Formula  Symmetry  Functional  Result  measured
Mg2BO3F  Pnma  GW (G₀W₀@r²SCAN)  calculated direct gap Eg^dir 8.42 eV; spectral weight of the quasiparticle peak at the VBM 0.81; quasi-particle pole strength at the conduction band bottom 0.88  -
C6H8Ag5N3O11S2  C2/m  r²SCAN+rVV10  hole band mass in a direction inclined at 3° to [001] 1.6 m_0; hole effective mass mh* at 3° from the (100) normal 7.5 m_0  -
YSc2S3  P-3m1  r2SCAN  formation energy from the elements -2.19 eV per atom  -
BiHgSb  P2_1/m  r²SCAN+rVV10  formation energy from the elements 0.10 eV per atom  -
monolayer MoSi2N4 on Ru(11-20)  -  r²SCAN+rVV10  work of adhesion W_adh for rigid separation 0.846 J/m2; monolayer–substrate separation 2.29 Å; contact work function 4.44 eV; shift of the vacuum level caused by the 2D overlayer -0.875 eV  -
Ir5Sc2P2  P4/mmm  r2SCAN  Drude plasma frequency 3.4 eV; r.m.s. band velocity at the Fermi level 0.46 ×10⁶ m/s; density of states at the Fermi level for both spins 0.31 per eV per atom; Eliashberg coupling constant λ 0.24; λtr 0.24; λtr-weighted median phonon energy 16 meV  -
MnAuSn  F-43m  r²SCAN + SOC  spin magnetization 0.76 T  saturation moment per atom = 1.267 μB (saturation magnetisation)
GaSc5Te4  I4/m  r2SCAN  formation energy from the elements -1.21 eV per atom  -